Computed values

## Ba4B2ON4 in Cmce
DFT-r2SCAN results
maximum polar LO phonon wavenumber: 1746 cm^-1

## Sr3GeO5 in P4/ncc, C on the O site, 16g position, fractional coordinates 0.08, 0.66, 0.4, growth environment where the defect forms most readily
r2SCAN with HSE06 band edges results
E_f(q = +4, EF = E_VBM): -4.14 eV
E_f(q = +3, EF = E_VBM): -2.08 eV
E_f(q = +2, EF = E_VBM): -0.72 eV
E_f(q = +1, EF = E_VBM): 1.18 eV
E_f(q = -1, EF = E_VBM): 6.77 eV
E_f(q = -2, EF = E_VBM): 10.10 eV

## MoCrSe2S2 in P-6m2
r2SCAN+rVV10 results
elastic shear modulus: 30.6 GPa
Young's modulus (Y): 75.6 GPa
Poisson's ratio: 0.24
theoretical density: 5.39 g/cc
bulk modulus B: 36.3 GPa
universal elastic anisotropy (AU): 4.4

## InNaCs2F6 in Fm-3m, (111)-oriented surface, outermost layer a half-occupied layer of Na, subsurface CsF3, from the bulk band edges
DFT-HSE06 results
surface ionization potential: 8.1 eV

## Zn2GeO4 in Pnma
DFT-r2SCAN results
r2SCAN high-frequency relative permittivity: 3.36

## In3Zn2Y2 in Cmcm
DFT-r2SCAN results
mean atoms-in-molecules (AIM) basin volume for Y: 18.2 Å³
mean atoms-in-molecules (AIM) basin volume for Zn: 19.0 Å³
mean atoms-in-molecules (AIM) basin volume for In: 29.1 Å³

## beta-Ga2O3, S–Ti complex (S_O–Ti_Ga)
PBE0 results
(+/3+) transition level above the valence band: 1.67 eV
(0/+) donor level above the valence band: 3.76 eV

## VTiY2O6 in P21/c
r2SCAN+U results
principal component of the electric field gradient at the vanadium site: -0.60 ×10²¹ V/m²
EFG asymmetry (V): 0.35
magnitude of CQ(V): 0.760 MHz
highest V NQR frequency: 0.161 MHz

## BaZnCO3F2 in P63/m, F antisite on the O site
DD-RSH-CAM results
remark: further charges may be stable
(-/+) transition level above the valence band: 6.23 eV
(-/+) transition level below the conduction band: 3.65 eV

## Sn5O25P6 in R-3
r2SCAN shifted to the HSE06 gap results
static refractive index n(0): 1.59
high-frequency dielectric constant ε∞: 2.54
n(589 nm): 1.61
optical birefringence (λ → ∞): 0.000
optical anisotropy Δn (589 nm): 0.001
Abbe number (νd): 53

## Sc5Al3N8 in R-3m
MACE-MPA-0 (machine-learned potential) results
G_VRH: 142.5 GPa
Young's modulus E in the Hill approximation: 350.8 GPa
stiffness matrix element C11: 427.7 GPa
stiffness matrix element C12: 135.4 GPa
stiffness matrix element C13: 85.75 GPa
stiffness matrix element C33: 485.5 GPa

## T′-Nd2CuO4 in I4/mmm
BEEF-vdW results
remark: without LO-TO splitting
highest optical phonon frequency at Γ: 483 cm^-1
experimental value: highest zone-centre phonon 511 cm⁻¹ (tetragonal T' structure, single crystal, infrared reflectivity)